Computed values

| formula | space group | case | method | remark | result | expt. |
|---|---|---|---|---|---|---|
| Rb₂MoSe₄ | Pnma | - | r2SCAN+rVV10 | - | EFG tensor eigenvalue V_zz for Mo 1.42 ×10²¹ V/m²; asymmetry parameter η of the Mo EFG tensor 0.48; magnitude of the Mo quadrupole coupling constant 0.756 MHz; highest-frequency Mo NQR line 0.218 MHz | - |
| Hf₃GaC₂ | P6₃/mmc | - | r2SCAN meta-GGA | - | average self-force constant of Hf 273 N/m; average self-force constant of Ga 80 N/m; average self-force constant of C 241 N/m | - |
| Ag₂SnF₇ | C2/c | - | r2SCAN and HSE06 | - | electronic part of the relative permittivity (ε_el) 5.39; ionic permittivity 7.50; refractive index 2.32; birefringence 1.711; normal-incidence reflectivity from ε_∞ 0.158; α_el 19.1 Å³ per formula unit | - |
| Mg(OH)F | Pnma | - | r2SCAN meta-GGA | - | oxygen 2p occupation number per atom 5.3; barycentre of the filled part of the O 2p band referenced to the valence band edge E_v -2.14 eV; hydrogen 1s occupation number per atom 0.3; barycentre of the filled part of the H 1s band referenced to the valence band edge E_v -5.16 eV; fluorine 2p occupation number per atom 5.8; barycentre of the filled part of the F 2p band referenced to the valence band edge E_v -3.55 eV | - |
| TaPt₃Se₈ | P3̄m1 | neutral point defect V_Se (site 2 of 4), 36-atom cell | OFR2 | - | density of states within about 0.4 eV of the Fermi energy 0.330 states/eV per atom | - |
| Hf2Ti2N3 | I4/mmm | - | r2SCAN meta-GGA | - | volume per atom 12.1 Å^3/atom | - |
| nickeline (NiAs) | P63/mmc | (10-11) surface, no spin | r2SCAN meta-GGA | - | surface energy 0.89 J m⁻² | - |
| Ti₁₀Al₃Sb₃ | P6̄2m | - | r2SCAN meta-GGA | - | Ti 3d contribution to N(E_F) in states per eV per Ti atom 0.89; Al 3p contribution to N(E_F) in states per eV per Al atom 0.089; Sb 5s contribution to N(E_F) in states per eV per Sb atom 0.003; Sb 5p contribution to N(E_F) in states per eV per Sb atom 0.056 | - |
| KSb2Se4 | P-1 | - | HSE06 hybrid DFT | - | theoretical energy gap 1.78 eV | - |
| Fe₃IrSi₄ | R3 | - | r2SCAN meta-GGA | - | nearest-neighbour bond length d(Fe–Si) 2.30 angstrom; nearest-neighbour bond length d(Ir–Si) 2.38 angstrom | - |
| hollandite-type MnO₂ | - | - | r2SCAN+U | - | electron DOS mass m_de 2.0 m_e; electron effective density of states (Nc) at 300 K 7.2e+19 cm⁻³; spacing of the two lowest conduction bands in the spin channel of the CBM 0.43 eV; effective mass of a hole (m*_h) 3.1 m_e; valence-band density-of-states effective mass 3.4 m_e; effective density of states in the valence band at 300 K 1.6e+20 cm⁻³ | - |
| HgIn₂S₄ thiospinel | - | - | HSE06+SOC | - | 900 K intrinsic carrier concentration 1.1e+16 cm⁻³ | - |
| NiFe2Ti3(PO4)6 | P1 | - | HSE06 hybrid DFT | - | theoretical energy gap 2.41 eV | - |
| Ag₂HgSnTeS₃ | Cm | - | r2SCAN meta-GGA | - | r2SCAN band gap without spin-orbit coupling 0.14 eV | - |
| AlB₂P₂As | I4̄m2 | -1.5% biaxial strain in the (100) plane | r2SCAN meta-GGA | - | lowest zone-center optical phonon frequency (negative if imaginary) 156.9 cm^-1; direction-averaged lattice contribution to the thermal conductivity at 300 K 135.4 W/m-K; κ_L (⊥ c, 300 K) 161.5 W/m-K; directionally averaged lattice thermal conductivity at 300 K without isotope scattering 138.3 W/m-K | - |
| TiAl₅Mo₃Ni₃ | Cmm2 | - | SG4 | doubtful: the cell and its end members may not have kept one structure | Ti₂MoNi–Al₂MoNi mixing energy (P4/mmm endmembers as reference) -10.14 meV/atom | - |
| rocksalt CdS | Fm3̄m | - | GW (G0W0@HSE06) | - | theoretical lowest direct bandgap 2.932 eV | CdS (P63mc): band gap = 2.42 eV |
| non-crystalline Ta-Nb-O (cation ratio Ta:Nb = 76:24) | - | - | r2SCAN+rVV10 | a learned potential made the glass | ⟨Z*⟩ of Nb 6.33 e; ⟨Z*⟩ of O -2.57 e; ⟨Z*⟩ of Ta 6.43 e | - |
| Mg₆FeCoC₈ | P1̄ | - | PET-OMat-S (machine-learned potential) | - | lowest zone-center optical phonon frequency (negative if imaginary) -93.55 cm^-1 | - |
| NiPt₃ | I4/mmm | - | r2SCAN meta-GGA | - | nearest-neighbour bond length d(Ni–Pt) 2.72 angstrom; closest Pt–Pt contact distance 2.72 angstrom | - |
| Pt₄Si | I4/m | - | r2SCAN meta-GGA | - | volume per atom 14.8 Å^3/atom | - |
| Ba₄SrTa₃O₁₂ | Im3̄m | - | r2SCAN meta-GGA | - | L* (CIELAB colour) 36; a* -2; CIE b* -8; CIELAB chroma 8 | - |
| cubic Ti₂C(100) on B1 MgO(100) | - | - | r2SCAN+rVV10 | this method failed a lab check: work of separation | separation work 2.35 J m⁻² | - |
| Cs4OsO4 | I4/m | - | r2SCAN meta-GGA | - | hole effective mass in the ab plane 30 m_e; c-axis hole effective mass 46 m_e | - |